DFT results

Crystal	Space group	System	measured	Theory	Remark	Volume [Å³/atom]
M'-type DyTaO₄	-	-	volume = 12.36 Å³/atom (diffraction)	DFT (r2SCAN)	-	12.2
Zr3GeP	Cmcm	-	-	PET-MAD-S 1.6 (machine-learned potential)	doubtful: it relaxed to a cell whose proportions differ from the given one's by over 8%	20.2
YSc4N5	R-3m	-1% uniaxial strain along [1-100]	-	MACE-MPA-0 (machine-learned potential)	-	12.1
Ca₂NiCu	R3m	-	-	DFT (PBEsol)	-	25.0
V₂S₅	Pmmn	-	-	r2SCAN+D3(BJ)	-	24.5
MnPd₂Si	Cmcm	-	-	MACE-MPA-0 (machine-learned potential)	doubtful: it relaxed to a cell whose proportions differ from the given one's by over 8%	14.7
D03 Fe₃Ge	-	-	Fe3Ge (P63/mmc): volume = 12.21 Å³/atom (diffraction)	WC	-	11.3
Na₃Au₂I	P4/mmm	-	-	SevenNet-0 (machine-learned potential)	-	26.7
PaPuV₂O₈	P1	-	-	r2SCAN+U	-	11.8
BaY₂ZnO₅	Pnma	-	volume = 13.81 Å³/atom (diffraction)	DFT (r2SCAN)	-	13.8
monoclinic benzene (C₆H₆)	-	-3% biaxial strain in the (001) plane	unstrained C6H6 (P21/c): volume = 8.58 Å³/atom (296 K, diffraction)	r2SCAN+D3(BJ)	-	8.9
Ti2CrRh	P4/mmm	-	-	DFT (r2SCAN)	-	14.4